Simulation summary

At the r²SCAN level, Ba3B2Sn3O12 (P-62m) (on the lattice of Ba3B2Ti3O12) shows a theoretical band gap of 4.17 eV.

At the r²SCAN level, the (110) facet of MoNi2Ge3 (Pmc21, No. 26) (film thickness 9.8 Å) shows a theoretical band gap of 0.00 eV.

At the HSE06 level, Al5PAs4 (R-3m) (+3.6% uniaxial strain along [0001]) shows a theoretical band gap of 0.00 eV.

According to HSE06, Ti4Bi4BaO15 (I4/mmm, No. 139) has a theoretical band gap of 3.07 eV. As measured, Ti4Bi4BaO15 (phase not stated) has a band gap of 3.3 eV (powder).

At the r²SCAN+U level, GaCuKF6 (Pnma, No. 62) shows a theoretical band gap of 3.11 eV.

According to evGW0@r²SCAN, CaMnBr5Cl (P1) has a theoretical band gap of 2.63 eV.

According to PBEsol, Si3Se4 (Pbam, No. 55) (uniaxial [010] strain of +1.6%) (remark: doubtful: it relaxed to a cell whose proportions differ from the given one's by over 8%) has a theoretical band gap of 0.00 eV.

At the GW (G0W0 from r²SCAN) level, NbTa3O10 (Cm, No. 8) ((001) in-plane biaxial strain of +1.6%, no out-of-plane cell relaxation) shows a theoretical band gap of 3.08 eV.

According to G0W0 with spin-orbit coupling, BiAl2As (I-42d, No. 122) has a theoretical band gap of 1.33 eV.

According to HSE06, BaGeAs8O12F6 (P2/m, No. 10) has a theoretical band gap of 4.87 eV.

According to HSE06, TaGaO4 (Cmmm, No. 65) has a theoretical band gap of 3.64 eV. Measurements on TaGaO4 (P2/c) find a band gap of 4.61 eV (powder, diffuse reflectance).

According to HSE06, Yb2SnNbO6 (C2/m) has a theoretical band gap of 0.14 eV.

At the M08-SO level, W4S3Se5 (P3m1, No. 156) (-1.2% biaxial strain parallel to (0001)) shows a theoretical band gap of 2.97 eV.

At the r²SCAN level, AgPdY2 (P4/mmm, No. 123) shows a theoretical band gap of 0.00 eV.

At the r²SCAN level, WMo2MnB4 (Amm2) shows a theoretical band gap of 0.00 eV.

At the rev-vdW-DF2 level, Sn3TaS2Se6 (P3m1, No. 156) shows a theoretical band gap of 0.00 eV.

At the HSE06 level, AgAu2Sb (Pmmm, No. 47) shows a theoretical band gap of 0.00 eV.

According to GW (G0W0 from r²SCAN), CdZnSe2 (P3m1) has a theoretical band gap of 2.05 eV. As measured, CdZnSe2 (alloy, F-43m) has a band gap of 2.1 eV (experimental value quoted from Adachi's 2009 compilation).

According to LDA, SnNb2GaSb2 (P-4m2) has a theoretical band gap of 0.00 eV.

At the HSE06 level, NbCo2Si2 (Fmmm, No. 69) shows a theoretical band gap of 0.00 eV.

According to HSE06, CuHo3GeS7 (P63, No. 173) (remark: 4f levels left out) has a theoretical band gap of 2.77 eV.

At the HSE06 level, a randomly mixed alloy of Pb0.867Hg0.133Te (Fm-3m, No. 225) shows a theoretical band gap of 0.70 eV.

According to GW (G0W0 from r²SCAN), LaF3 (P63/mmc, No. 194) has a theoretical band gap of 11.31 eV. In the lab, LaF3 (P-3c1) shows a band gap of 9.7 eV.

According to WC, rock-salt BiLu (Fm-3m, No. 225) (uniaxially strained by -1.5% along [001], zero transverse strain) has a theoretical band gap of 0.00 eV. In the lab, unstrained BiLu (Fm-3m) shows a band gap of 0 eV (metallic, no gap).

At the HSE06 level, ZnInAl3As4Se (R3m) shows a theoretical band gap of 1.66 eV.

According to HSE06, CuSbSe2 (Cm, No. 8) has a theoretical band gap of 0.14 eV. When CuSbSe2 (Pnma) is measured, the band gap is 1.09 eV (approximate value).

At the r²SCAN+U level, CrBiO4 (Cmcm, No. 63) shows a theoretical band gap of 0.85 eV.

According to r²SCAN+rVV10, C9H10ClN3O5Ru (P-1, No. 2) has a theoretical band gap of 2.73 eV.

According to r²SCAN+SOC, Mg4CdZnTi2 (P4/mmm, No. 123) (1/1 superlattice) (remark: not the ground state) has a theoretical band gap of 0.00 eV.

According to HSE06, MgSb2 (Immm, No. 71) has a theoretical band gap of 0.00 eV.

At the HSE06 level, Sn2AgBaS6 (C2/c, No. 15) shows a theoretical band gap of 0.00 eV.

According to GW (G0W0 from r²SCAN), rynersonite (Ta2CaO6) has a theoretical band gap of 5.57 eV. In experiments on Ta2CaO6 (phase not stated), the band gap is 4.0 eV.